First-principles data

r2SCAN predicts that ThCr2Si2-type KNi2Se2 (I4/mmm) has a total magnetic moment per atom of 0.47 μB/atom.

r2SCAN predicts that Ca₂AgCoN₂ (Pmmm, orthorhombic) has an average electron effective mass of 0.68 m0.

r2SCAN gives Sc₅Rh₆In (Immm, orthorhombic) a width of the hyperbolic region of 0.00 eV and a mean imaginary part of the interband dielectric function from 800 to 2500 nm of 47.

r2SCAN predicts that Y₃Mg₃Pt₂Ag (P-62m, hexagonal) has a L* value of 82, an a* coordinate in CIELAB color space of -3, a b* of 7 and a CIELAB chroma of 7.

the study of a defect (r2SCAN, along one configuration coordinate) gives a substitutional Sn impurity at the Lu site in M-fergusonite lutetium niobate a full width at half maximum of the defect emission at 300 K of 0.58 eV and a Huang–Rhys parameter S of the defect center of 14.0.

r2SCAN gives Re₂N (P6₃/mmc, hexagonal) (remark: with spin-orbit coupling) an energy relative to the most stable decomposition products of 55 meV/atom.

r2SCAN+U predicts that the inverse spinel nickel gallate (001) surface (P4₁22, tetragonal) (outermost layer half a plane of Ga, subsurface NiGaO₄, from the bulk band edges) has a surface ionization potential of 6.27 eV.

r2SCAN gives Pd3CuZn4 (P4/mmm) a product of resistivity and electron mean free path along the least favourable axis of 11.3 ×10⁻¹⁶ Ω m².

r2SCAN predicts that Ca₈NiAu₂ (C2/m, monoclinic) has a visible light transmittance of a 10 nm film of 49 %, a width of the hyperbolic region of 0.00 eV and a mean imaginary part of the interband dielectric function from 800 to 2500 nm of 31.

GW (G0W0 from r2SCAN) gives LiZnP (F-43m) a calculated smallest direct band-gap energy Eg,dir of 2.65 eV, a quasiparticle renormalization factor Z at the VBM of 0.77, a Z_CBM of 0.80, a calculated energy gap including spin-orbit interaction of 2.07 eV and a calculated Eg^dir (with SOC) of 2.63 eV. Experimentally, it has a band gap of 2.04 eV (optical measurement at room temperature).

PBEsol predicts that BaSr2FeO5 (Immm) (no spin) has a lattice constant a of 3.652 angstrom, a lattice constant b of 5.896 angstrom, a length of lattice vector c of 11.63 angstrom, a crystallographic density Dx of 5.945 g/cm^3 and a ⟨dNN⟩ of 2.143 angstrom.

the study of a defect in HSE06 (on r2SCAN's structures) gives a substitutional As impurity at the Lu site in LuBiO₄ (P2/c, monoclinic) a HSE06 donor ionization energy of 0.12 eV and a HSE06 depth of the defect's deepest level from the nearer band edge of 0.12 eV.

r2SCAN predicts that Y2Fe4RhB4 (Fmmm) has a B quadrupolar coupling constant CQ (absolute value) of 0.856 MHz and a highest NQR transition frequency for B of 0.435 MHz.

the study of adsorption in HSE06 (starting from r2SCAN's structures) predicts that the Zr₄Al₂S (31-1) surface (C2/m, monoclinic) has an adsorption energy E_ads of H at the HSE06 level of -1.28 eV.

r2SCAN predicts that ScRh2Sn2 (Pmmn) has an average energy of a set of vacancies of 1.23 eV.

PBEsol gives Ru3Zn (P-6m2) (-1% biaxial strain in the (10-10) plane) a softest optical mode frequency at q = 0 (negative if unstable) of 103.9 cm⁻¹.